{"compound": "triclinic C₁₂H₄I₄O₂S₄", "space_group": "P-1, #2", "system": "biaxially strained by -0.5% in the (100) plane", "method": "optPBE-vdW", "volume [Å³ per atom]": 17.6, "lab value": "unstrained C12H4I4O2S4 (P-1): volume = 17.76 Å³/atom (300 K, diffraction)"}
{"compound": "CaGe2F6", "space_group": "C2/c", "method": "DFT (r2SCAN)", "quadrupole coupling size (Ge) [MHz]": 86.3, "highest NQR line (Ge) [MHz]": 14.4}
{"compound": "tetragonal iron palladium selenide FePd₅Se", "space_group": "P4/mmm, #123", "method": "DFT (r2SCAN)", "resistivity times mean free path along worst axis [×10⁻¹⁶ Ω m²]": 32.4}
{"compound": "tetragonal CuAgHgSnS₄", "space_group": "I-4, #82", "method": "DFT-PBEsol", "lowest optical phonon at the zone centre (negative if imaginary) [cm⁻¹]": 33.86}
{"compound": "orthorhombic Ba₂SeS", "space_group": "Pmmn, #59", "method": "r2SCAN+rVV10", "electron mass (along b) [m_e]": 0.41, "electron mass (along a) [m_e]": 0.44, "electron mass (along c) [m_e]": 0.45}
{"compound": "indium arsenide InAs", "system": "holes in the valence band", "method": "HSE06+SOC", "highest power factor over relaxation time (300 K) [×10¹⁰ W/(m K² s)]": 7.2, "highest power factor over relaxation time (600 K) [×10¹⁰ W/(m K² s)]": 27, "highest power factor over relaxation time (900 K) [×10¹⁰ W/(m K² s)]": 54}
{"compound": "NaLa2IrO6", "space_group": "P21/c", "method": "DFT (r2SCAN)", "bulk modulus [GPa]": 114}
{"compound": "trigonal NaLi₂Ga₉Sn₃P₁₂", "space_group": "P3m1, #156", "method": "r2SCAN+rVV10", "formation energy [eV per atom]": -0.45}
{"compound": "orthorhombic Zr₂CO", "space_group": "Pmma, #51", "system": "lattice fixed to that of Zr₂CN", "method": "DFT (r2SCAN)", "mean distance to the nearest neighbour [Å]": 2.293, "mean distance from the O site to its 6 nearest neighbours [Å]": 2.355}
{"compound": "V4ZnGeC2", "space_group": "P-6m2", "system": "(11-20) surface, 7.3 Å film", "method": "hybrid DFT (HSE06)", "calculated band gap [eV]": 0.00}
{"compound": "tetragonal Pt-Ag-Ga compound Pt₂AgGa₂", "space_group": "P4/mbm, #127", "method": "DFT (r2SCAN)", "volume [Å³ per atom]": 15.8}
{"compound": "triclinic C₃₂H₃₄Cl₄O₆W₂", "space_group": "P-1, #2", "method": "r2SCAN+rVV10", "energy above hull [meV/atom]": 262, "cohesive energy [eV/atom]": 4.86, "density [g/cm³]": 2.01, "formation energy with spin-orbit coupling [eV/atom]": -0.178}
{"compound": "monoclinic Ag-Ta-Nb-W compound AgTaNb₂W₄", "space_group": "C2/m, #12", "method": "BEEF-vdW", "volume [Å³ per atom]": 17.1}
{"compound": "Ba2Ir2InSn3", "space_group": "Cm", "method": "DFT (r2SCAN)", "plasma frequency [eV]": 3.50, "rms Fermi velocity [×10⁵ m/s]": 4.98, "resistivity times mean free path [×10⁻¹⁶ Ω m²]": 21.0, "lowest plasma frequency [eV]": 2.77, "highest plasma frequency [eV]": 4.39, "resistivity times mean free path along best axis [×10⁻¹⁶ Ω m²]": 14.1}
{"compound": "C6H4BF3N2Se", "space_group": "P-1", "method": "r2SCAN+rVV10", "electrons per atom (filled shells, C 2p)": 2.8, "band centre from the valence band top (filled shells, C 2p) [eV]": -4.63, "electrons per atom (filled shells, H 1s)": 0.7, "band centre from the valence band top (filled shells, H 1s) [eV]": -5.37, "electrons per atom (filled shells, B 2p)": 0.9, "band centre from the valence band top (filled shells, B 2p) [eV]": -6.57}
{"compound": "orthorhombic K₄IBrCl₂F₄", "space_group": "Amm2, #38", "method": "hybrid DFT (HSE06)", "calculated band gap [eV]": 3.37}